Calculated properties

r2SCAN with HSE06 band edges gives the Cr_{Cu} defect in CuBS2 (space group I-42d) a (0/1+) charge transition level above the VBM of 1.25 eV and a (0/1+) charge transition level below the CBM of 1.51 eV.
DFT (r2SCAN) predicts that Heusler Ru2TiGa (space group Fm-3m) has a ρ(300 K) of 25.0 μΩ-cm.
HSE06 + SOC gives electron carriers in MoW2Se4S2 (space group P3m1) a thermopower at 900 K for a doping level of 1e+18 cm⁻³ of -477 uV/K, a thermopower at 900 K for a doping level of 1e+19 cm⁻³ of -354 uV/K, a thermopower at 900 K for a doping level of 1e+20 cm⁻³ of -163 uV/K and a thermopower at 900 K for a doping level of 1e+21 cm⁻³ of -76 uV/K.
hybrid DFT (HSE06) predicts that CaMnSi2O6 (space group R-3) (-1% uniaxial strain along [11-20]) has a softest optical mode frequency at q = 0 (negative if unstable) of 137.4 cm-1.
HSE06 + SOC gives Zn0.3125Mg0.6875Se/CdS0.9375Te0.0625 on InP(001) a CBO (CdS0.9375Te0.0625 relative to Zn0.3125Mg0.6875Se) of -0.933 eV, a VBO (Zn0.3125Mg0.6875Se relative to CdS0.9375Te0.0625) of -0.272 eV, a theoretical bandgap of Zn0.3125Mg0.6875Se of 2.995 eV and a theoretical bandgap of CdS0.9375Te0.0625 of 1.790 eV.
BLYP predicts that demicheleite-(I) (BiSI) (space group Pnma) (remark: it relaxed far from the starting structure) has a heat of formation of -0.40 eV/atom. In the lab, BiSI (Pnma) shows a formation enthalpy of -116.3 kJ/mol (powder, 298 K, decomposition pressure measurements).
DFT (r2SCAN) predicts that Mn4Ti5Mg (space group P4/mmm) has a Mg-site V_zz of -0.17 ×10²¹ V/m², a η of the EFG at Mg of 0.00, a magnitude of e²qQ/h at the Mg site of 0.826 MHz and a highest zero-field quadrupole resonance frequency of the Mg nuclei of 0.248 MHz.
r2SCAN+rVV10 with HSE06 band edges gives the tetragonal PrOBr(001)/cubic GaAs(110) heterojunction, lattice match 2 (remark: 4f levels left out) a VBO (PrOBr relative to GaAs) of -2.59 eV and a CBO (PrOBr relative to GaAs) of 1.48 eV.
DFT (r2SCAN) gives In3Ag2IrMg3 (space group P-62m) an optical reflectivity R at 450 nm of 66 %, an optical reflectivity R at 550 nm of 65 %, an optical reflectivity R at 633 nm of 69 % and an optical reflectivity R at 650 nm of 68 %.
DFT (r2SCAN) predicts that Au3Y (space group P6_3/mmc) has a bare Drude plasma energy of 5.48 eV, a lowest unscreened intraband plasma energy over electric-field directions of 5.18 eV, an energy of the lowest plasmon mode of 11.75 eV, a −ε′/ε″ (633 nm) of 1.3, a solar absorptivity of the opaque material of 31 % and a light transmittance τ_v of a 10 nm layer of 42 %.
hybrid DFT (HSE06) gives AlCuSeS (space group I2_12_12_1) a theoretical energy band gap of 2.63 eV.
HISS gives Ni4YSi (space group Cmmm) a softest optical mode frequency at q = 0 (negative if unstable) of 102.8 cm-1.
DFT (r2SCAN) gives CrAgBaSe3 (space group P2_1/m) (300 K) a third-order force as a percentage of the second-order force for classical thermal displacements of 20, a percentage contribution of four-phonon processes to the scattering of heat-carrying phonons of 14 and a percentage contribution of tunneling to thermal conductivity of 13.
DFT (r2SCAN) predicts that GaZn3La2Ge4 (space group P-4m2) has a heat of formation of -0.47 eV/atom.
DFT (r2SCAN) predicts that Zn2AuMgLa (space group Imm2) has an electron occupation of the 3d subshell per zinc atom of 10 and an occupied Zn 3d band centre relative to E_F of -7.39 eV.
r2SCAN with hybrid band edges predicts that amorphous HfTiO4 on InAlAs2 (remark: a learned potential made the glass; this method failed its lab check) has a CBO (HfTiO4 relative to InAlAs2) of 0.776 eV and a VBO (InAlAs2 relative to HfTiO4) of 2.992 eV.
DFT (r2SCAN) predicts that Ti3VC4 (space group Cmmm) has an electron-phonon coupling parameter of 0.515 and an electron mean free path at 300 K of 5.304 nm.
HSE06 + SOC gives electron carriers in CdSrK2Sb2 (space group Pmc2_1) a thermopower at 600 K for a doping level of 1e+18 cm⁻³ of -340 uV/K, a thermopower at 600 K for a doping level of 1e+19 cm⁻³ of -164 uV/K and a thermopower at 600 K for a doping level of 1e+20 cm⁻³ of -66 uV/K.
DFT (r2SCAN) gives MnAl2Se2S2 (space group C2) a maximum phonon wavenumber of 464 cm-1, a highest LO phonon frequency at Γ of 464 cm-1, an average phonon frequency of 229 cm-1, a θ_D (from mean phonon frequency) of 439 K, a maximum phonon gap width Δω_max of 18 cm-1 and a zero-point energy (ZPE) of 42.5 meV per atom.
DFT (r2SCAN) predicts that Tc2CaCs3O8 (space group P-3m1) has a shortest Tc–O bond length of 1.75 Å, a shortest Ca–O bond length of 2.37 Å and a shortest Cs–O bond length of 2.91 Å.
DFT (PBEsol) predicts that AlGa2ScN4 (space group Pmm2) has a heat of formation of -1.06 eV/atom.
hybrid DFT (HSE06) predicts that Zn4HgTe5 (space group I-4m2) has a theoretical widest band gap in the vicinity of the Fermi level of 1.558 eV and a theoretical energy of the lowest unoccupied state relative to the highest occupied state of 1.558 eV.
HISS predicts that the (110) surface of Cd2SSe (space group I4_1/amd) (d_slab = 7.8 Å) has a theoretical energy band gap of 1.34 eV.
DFT (r2SCAN) predicts that the (001) surface of Ni4Y3B4C3 (space group I4/mmm) (terminated by YC over B, 2 Ni, B, YC and B) has an isotropic part of the surface stress tensor (positive for tension) of 3.9 N/m.